Ce2O3 (P-3m1, powder, 298.15 K) by measurement -> formation enthalpy -1800 kJ/mol
PaBr5 (P21/c, 298 K) by measurement -> formation enthalpy -864.9 kJ/mol
Cl5W (C2/m, at 298 K) by measurement -> formation enthalpy -513 kJ/mol
HfAlNi2 (Fm-3m) by measurement -> formation enthalpy -232.8 kJ/mol
MgNi2 (P63/mmc) by measurement -> formation enthalpy -53.09 kJ/mol
AuSe (C2/m, with 3–5% of the gold replaced by silver, at 298 K, by solid-state galvanic cells) by measurement -> formation enthalpy -8.36 kJ/mol
CuI (F-43m, powder, 298.15 K) by measurement -> formation enthalpy -67.77 kJ/mol
TiCo2Ge (Fm-3m, at 298 K, by direct synthesis calorimetry) by measurement -> formation enthalpy -237 kJ/mol
Y5Sn3 (P63/mcm) by measurement -> formation enthalpy -582.4 kJ/mol
PbSO4 (Pnma) by measurement -> formation enthalpy -910 kJ/mol
Na2S2O4 (P2/c, 298.15 K) by measurement -> formation enthalpy -1232 kJ/mol
MgSiO3 (P21/c, 298 K) by measurement -> formation enthalpy -1550 kJ/mol
NaH (Fm-3m, powder, 298 K) by measurement -> formation enthalpy -56.44 kJ/mol
PbS (Fm-3m, at 298 K, by oxide melt solution calorimetry) by measurement -> formation enthalpy -98 kJ/mol
PbCO3 (Pnma, powder, 298.15 K) by measurement -> formation enthalpy -702.9 kJ/mol
Ti2Ag (I4/mmm, powder) by measurement -> formation enthalpy -6.901 kJ/mol
Fe2TiO4 (Fd-3m, 298.15 K) by measurement -> formation enthalpy -1491 kJ/mol
TlCuSe2 (I-42d, 298 K) by measurement -> formation enthalpy -97.22 kJ/mol
RuO2 (P42/mnm, 298 K) by measurement -> formation enthalpy -305.1 kJ/mol
Nb5Si3 (I4/mcm, at 298 K) by measurement -> formation enthalpy -516 kJ/mol
BaO (Fm-3m, 298 K) by measurement -> formation enthalpy -548.2 kJ/mol
ThCl4 (I41/amd, 298.15 K) by measurement -> formation enthalpy -1184 kJ/mol
YbPb3 (Pm-3m, 300 K) by measurement -> formation enthalpy -154 kJ/mol
TiMn2 (P63/mmc, at 298 K, by drop calorimetry) by measurement -> formation enthalpy -87 kJ/mol
BiS0.6Se0.4I (Pnma, 298 K) by measurement -> formation enthalpy -111.6 kJ/mol
FePt (P4/mmm) by measurement -> formation enthalpy -45.9 kJ/mol
LaFeO3 (Pnma, 298 K) by measurement -> formation enthalpy -1374 kJ/mol
LaZn13 (Fm-3c, powder, 298 K) by measurement -> formation enthalpy -277.2 kJ/mol
TlAg9Te5 (R-3c, 298 K) by measurement -> formation enthalpy -201.5 kJ/mol
As2O5 (P212121, 298 K) by measurement -> formation enthalpy -919.9 kJ/mol
SrCO3 (Pnma, powder, 298.15 K) by measurement -> formation enthalpy -1233 kJ/mol
BaMg(CO3)2 (R-3c, 298.15 K) by measurement -> formation enthalpy -2351 kJ/mol